DFT results

FeC6Sn2N6 in P-3, sheet, 2 monolayers; HSE12s+SOC; calculated minimum direct band gap: 5.067 eV
HfK2Cl2I4 in C2/m, uniaxial strain ∥ [001]: +1.2%; MVS; calculated minimum direct band gap: 2.889 eV
tungsten dinitride in P-6m2; WC; calculated minimum direct band gap: 1.383 eV
Al3GaP2As2 in Amm2, (010) plane strained biaxially by -2.4%; LDA; calculated minimum direct band gap: 1.033 eV
HfSiC2 in R3m; HSE06; calculated minimum direct band gap: 1.654 eV; median energy of optical transitions: 5.523 eV
PbGe4SeTe4 in I4/mmm; HSE06; calculated minimum direct band gap: 0.696 eV
B6PBi3Sb2 in P3m1, uniaxial strain ∥ [1-100]: +0.8%; HSE06; calculated minimum direct band gap: 0.501 eV; strain energy: 0.679 meV per atom; σ_uniaxial (tensile > 0): 1.651 GPa
La2GeI2 in P-3m1, sheet, 1 ML; HISS; calculated minimum direct band gap: 0.957 eV; harmonic average of the effective mass of holes over crystal directions: 0.593 m_e
Zn3Hg2SeTe4 in R3m; HISS; calculated minimum direct band gap: 0.701 eV
VS2IBr in P-1; HSE06+D3; calculated minimum direct band gap: 2.092 eV
Bi2Te2O7 in C2/m, +1% uniaxial strain along [100]; LAK; calculated minimum direct band gap: 3.624 eV
Al2GaN3 in P4/nmm, (110) plane strained biaxially by -2.4%; r2SCAN; calculated minimum direct band gap: 3.023 eV [expt.: Al2GaN3 (alloy, P63mc): band gap 4.87 eV (film, optical transmittance and reflectance)]
InCuMg2Se4 in I-4, at 6 gigapascals; PBE0; calculated minimum direct band gap: 2.895 eV
SeF6 in Im-3m, at 8 GPa; DD-PBE0; calculated minimum direct band gap: 11.10 eV
C10H6B2F4N4 in C2/m, at 4 GPa; evGW0@r2SCAN; calculated minimum direct band gap: 6.633 eV
LaTaN2O in P21/c; r2SCAN0; calculated minimum direct band gap: 3.399 eV [expt.: LaTaN2O (alloy, Imma): band gap 2.0 eV (optical measurement)]
hexagonal caesium magnesium chloride; HSE03; calculated minimum direct band gap: 6.431 eV [expt.: band gap 8.5 eV]
Zr3HfO8 in Pmm2; r2SCAN50; calculated minimum direct band gap: 9.115 eV
Zn3Hg2Cd2Te7 in R3m; AM05 (remark: doubtful: the gap is so narrow that the bands may be crossed or inverted); calculated minimum direct band gap: 0.122 eV
RbHgTlCl6 in P312, (11-20) surface, 10.2 Å film; HSE06; calculated minimum direct band gap: 3.424 eV
CGa4I6O in R3m, at 1 gigapascals; r2SCAN+D3(BJ); calculated minimum direct band gap: 1.784 eV
LiVPtHg in F-43m, on the lattice of LiVPtZn; HSE12+SOC; calculated minimum direct band gap: 0.772 eV
(010)-oriented AgNa2Cl3 surface in Immm, thickness t = 11.1 Å; HSEsol; calculated minimum direct band gap: 4.192 eV
bismuth disulfide in C2/m; HSE06+D3(BJ); calculated minimum direct band gap: 1.930 eV
InSbTe3 in R3m, shear strain of +1.5% between the [1-100] and [0001] directions; TASK; calculated minimum direct band gap: 1.035 eV
SrZrSe3 in Pnma, +0.5% uniaxial strain along [001]; HSE12s; calculated minimum direct band gap: 0.861 eV
Zn4HgS4Te in R3m; HSE06; calculated minimum direct band gap: 0.801 eV; harmonic average of the effective mass of holes over crystal directions: 0.313 m_e
AlGaZnS2O2 in C2, (001) plane strained biaxially by +2%; HSE06; calculated minimum direct band gap: 2.783 eV; strain energy: 6.711 meV per atom; average of the two in-plane principal stresses (tension taken as positive): 3.122 GPa
TiS2 in P42/mnm, at 2 GPa; HISS (remark: doubtful); calculated minimum direct band gap: 0.639 eV
Ge3As2P in C2/m; HSE06+D3(BJ); calculated minimum direct band gap: 1.096 eV; harmonic average of the effective mass of holes over crystal directions: 0.303 m_e
(100)-oriented GaInN2 surface in Pmc2_1, thickness t = 8.3 Å; HSE12; calculated minimum direct band gap: 2.050 eV [expt.: In0.5Ga0.5N (alloy, wurtzite, P63mc): band gap 1.75 eV (film, 295 K, optical absorption)]
Al5P2As3 in C2; HSE06; calculated minimum direct band gap: 2.544 eV; harmonic average of the effective mass of holes over crystal directions: 0.294 m_e